Calculated properties

With PBEsol, we obtain for AlCu [P4/nmm] a ΔE<sub>f</sub> of -0.14 eV per atom. In the lab, AlCu (η2, C2/m) shows a formation enthalpy of -39.9 kJ/mol.
Calculations on MgZnI4 [P2/m] with rev-vdW-DF2 yield a mean atomic volume of 33.1 Å³ per atom.
Calculations on BaBiCsO<sub>4</sub> [I4mm] with r2SCAN yield a net magnetic moment μ of 0.00 Bohr magnetons per atom.
With VASP (HSE06 on PBE+U geometries), we obtain for the C center in 20-nm-thick Ga<sub>17</sub>In<sub>19</sub>N<sub>36</sub> a transition level referenced to the VBM of 0.9073 eV, an e⁻ capture barrier of 0.0847 eV and a log10 of the nonradiative SRH lifetime of -8.97 s.
Calculations on WO<sub>3</sub> (tungstic oxide) [R3c] with r2SCAN+U yield a mean atomic volume of 13.4 Å³ per atom. In the lab, WO3 (P21/c) shows a volume of 13.22 Å³/atom (diffraction).
Calculations on GaSb (gallium(III) antimonide) (-1% uniaxial strain along [001]) with PBE0 yield a calculated smallest direct gap of 1.616 eV. Measurements on unstrained GaSb (F-43m) find a band gap of 0.67 eV (298 K).
Calculations on Pt<sub>4</sub>Sc<sub>5</sub>Si<sub>6</sub> [Immm] with r2SCAN yield a mean atomic volume of 16.6 Å³ per atom.
Calculations on double perovskite FeO<sub>6</sub>SbSr<sub>2</sub> [P2<sub>1</sub>/c] with r2SCAN+U yield an energy above the convex hull of competing phases of -41 meV per atom.
Calculations on FeMo<sub>2</sub>O<sub>4</sub> [I4<sub>1</sub>/amd] with r2SCAN+U yield a ΔE<sub>f</sub> of -1.80 eV per atom.
With HSE06, we obtain for LiNaS [P4/nmm] a calculated E<sub>g</sub>^dir of 4.20 eV, a crystal density of 1.97 g cm⁻³ and an energy above the convex hull of competing phases of -8 meV per atom.
Calculations on NiCl<sub>2</sub> (nickel dichloride) [C2/m] with rSCAN (remark: not the ground state) yield a max. atomic spin moment m<sub>s</sub> of 1.566 μB. As measured, NiCl2 (R-3m) has an ordered moment of 2.11 μB (for Ni).
With r2SCAN, we obtain for ClHfO<sub>4</sub>Ta [P-1] (no spin) a ΔE<sub>f</sub> of -3.15 eV per atom.